First-principles data

Within r2SCAN meta-GGA, VMn2Ni9 [P4/mmm] is found to have a C11 of 284 GPa, a C12 of 164 GPa, a C13 of 159 GPa, a C33 of 281 GPa, a C44 of 144 GPa and a C66 of 148 GPa. Within PET-OMat-S (machine-learned potential), WRu₂In [P4/mmm, #123] is found to have a softest optical mode frequency at q = 0 (negative if unstable) of 85.91 cm-1. Within r2SCAN meta-GGA, Ca₃Al₂As₄ [C2/c, #15] (at 600 K) is found to have a lattice thermal conductivity (κl) along [100] of 1.1 W/m-K, a lattice thermal conductivity along the b axis of 1.2 W/m-K and a κL along c of 0.94 W/m-K. Na₄LiCoF₈ [Cmmm, #65] was studied in HSE06 hybrid DFT, where its calculated direct band gap equals 4.11 eV. monolayer PbI2 on Rh(110) was studied in r²SCAN+rVV10 with HSE06 band edges (remark: the sheet didn't stay whole; this method failed a lab check: a barrier's change between two contacts, against spectra), where its p-type SBH equals 1.652 eV. Within r2SCAN meta-GGA, Tl_Zn (site 4 of 6) in AgZn₃GaS₅ [P1, #1] (1 in 12) is found to have a lattice parameter a of 6.381 angstrom, a unit-cell parameter b of 6.732 angstrom, a length of lattice vector c of 10.30 angstrom, an avg. dopant–NN distance (4 neighbors) of 2.713 angstrom and a ΔV/V (per-atom volumes) of 2.484 %. Within r2SCAN meta-GGA, ScHf₂Ru₃ [P4/mmm, #123] is found to have a rigidity modulus of 95.9 GPa, a modulus of elasticity of 246 GPa, a negative ratio of transverse to axial strain of 0.28, a density of 11.7 g/cm³, an inverse volume compressibility of 190 GPa and a Ranganathan–Ostoja-Starzewski anisotropy index of 0.39. Within DFT-LDA, ZnBr₂ [P3̄m1, #164] is found to have a V/N of 23.5 Å3/atom. When ZnBr2 (I41/acd) is measured, the volume is 29.42 Å³/atom (diffraction). Ba₃Sr₂CaO₆ [C2, #5] was studied in MACE-MPA-0 (machine-learned potential), where its transverse sound velocity vt of the polycrystalline aggregate equals 2.635 km s⁻¹ and its Debye temperature derived from elastic moduli equals 326.4 K. FeSO₃ [R3̄, #148] (at 600 K) was studied in r²SCAN+U, where its lattice thermal conductivity (κl) along [100] equals 1.4 W/m-K, its lattice thermal conductivity along the b axis equals 1.4 W/m-K and its κL along c equals 1.6 W/m-K. Within r2SCAN meta-GGA, L12 TaCo3 [Pm-3m] is found to have a shortest Ta–Co bond length of 2.56 angstrom. Within r2SCAN meta-GGA, Rh₆Zn₅Ga [Cmmm, #65] is found to have a real part of the dielectric constant at a wavelength of 633 nm of 0.31 and an ε″(633 nm) of 12.